{"compound": "Sc3SbS", "space_group": "C2/c", "method": "r2SCAN+rVV10", "magnetic moment [μB per atom]": 0.00}
{"compound": "plutonium monosulfide", "space_group": "R-3m", "method": "r2SCAN", "unscreened free-electron (Drude) plasma energy [eV]": 0.75, "minimum unscreened plasma energy over polarizations [eV]": 0.41, "lowest plasmon energy [eV]": 13.47, "localized surface plasmon resonance quality factor −ε_1/ε_2 at 633 nm": 0.16, "opaque-surface solar absorptance α_sol [%]": 50, "visible transmittance T_vis at a film thickness of 10 nm [%]": 44}
{"compound": "LaNiO3", "space_group": "Imma", "system": "-3% biaxial strain parallel to (001)", "method": "r2SCAN", "largest Ni–ligand distance in the first coordination shell [Å]": 1.929, "strain component in the direction normal to (001) [%]": 2.956}
{"compound": "vysotskite (palladium(II) sulfide)", "method": "r2SCAN + spin-orbit coupling", "remark": "The undoped crystal's own electrons and holes change the coefficient by 10 μV/K or more up to 10¹⁹ per cm³ at 300 K, up to 10²⁰ at 600 K and up to 10²¹ at 900 K, and the second set's often at heavier doping and lower temperature too. Those values, of which some even have their sign reversed, hang on the gap, and on giving electrons and holes the same relaxation time. r2SCAN usually makes a gap too narrow. HSE06 gives these bands a gap of 0.87 eV", "Seebeck coefficient S of the undoped material at 300 K [uV/K]": -143, "Seebeck coefficient S of the undoped material at 600 K [uV/K]": -104, "Seebeck coefficient S of the undoped material at 900 K [uV/K]": -102}
{"compound": "BaZnBO3F", "space_group": "P-6", "system": "+2% biaxial strain parallel to (11-20)", "method": "r2SCAN", "cell parameter along the c axis [Å]": 4.380, "density ρ [g cm⁻³]": 4.781, "mean nearest-neighbour distance [Å]": 1.779, "minimum first-shell distance around B [Å]": 1.378, "largest B–ligand distance in the first coordination shell [Å]": 1.379, "strain component in the direction normal to (11-20) [%]": -1.701, "observed": "unstrained BaZnBO3F (P-6): a = 5.066, c = 4.28 Å (diffraction)"}
{"compound": "Sr2HfSnO6", "space_group": "P2_1/c", "method": "r2SCAN", "α_e": 1.92, "polaron binding energy for electrons [meV]": 128, "electron polaron effective mass [m₀]": 0.58, "⟨ħω_LO⟩ [meV]": 65}
{"compound": "KGaSe2", "space_group": "I4/mcm", "method": "r2SCAN", "lowest Γ-point phonon frequency excluding acoustic modes (imaginary reported as negative) [cm-1]": 81.05}
{"compound": "strontium nickelate", "space_group": "P6_3mc", "system": "(11-20) facet, terminated by O over SrNiO, from the bulk band edges", "method": "HSE06", "surface IP [eV]": 7.34}
{"compound": "LaIrZn", "space_group": "P-6m2", "system": "+0.8% uniaxial strain along [1-100]", "method": "r2SCAN", "calculated energy gap [eV]": 0.00}
{"compound": "Hf3O3N2", "space_group": "Cm", "system": "Nb on Hf's site, site 2a at 0.05 0 0.68", "method": "r2SCAN with HSE06 band edges", "number of singly occupied orbitals in the +1 charge state": 0.00, "number of singly occupied orbitals in the 0 charge state": 1, "number of singly occupied orbitals in the -1 charge state": 2, "number of singly occupied orbitals in the -3 charge state": 0.00}
{"compound": "pyrite-type zinc difluoride", "method": "r2SCAN", "V/N [Å³ per atom]": 10.5, "observed": "ZnF2 (P42/mnm): volume = 11.56 Å³/atom (293 K, diffraction)"}
{"compound": "La2Rh4ZnSi3", "space_group": "P-4m2", "method": "r2SCAN", "CIELAB lightness L*": 76, "a* (CIELAB colour)": 0.00, "b*": 5, "CIELAB chroma C*": 5}